Computed values

TiVNi (Cmcm) by r2SCAN -> total magnetic moment per atom 0.36 μ_B/atom
β-cristobalite SiO2 (I-42d, tetragonal), +0.75% isotropic strain within the (001) plane by PBE+D3(BJ) -> average volume per atom 13.6 Å³/atom; vs experiment: unstrained SiO2 (P3221): volume = 12.58 Å³/atom (298 K, diffraction)
NaSbSe2 (C2/c, monoclinic) by r2SCAN+rVV10 -> average volume per atom 26.4 Å³/atom
NaSbTeO6 (Pnn2, orthorhombic) by r2SCAN -> crystallographic density D_x 5.37 g cm⁻³, energy above the convex hull of competing phases 73 meV/atom, cohesive energy E_c 3.94 eV atom⁻¹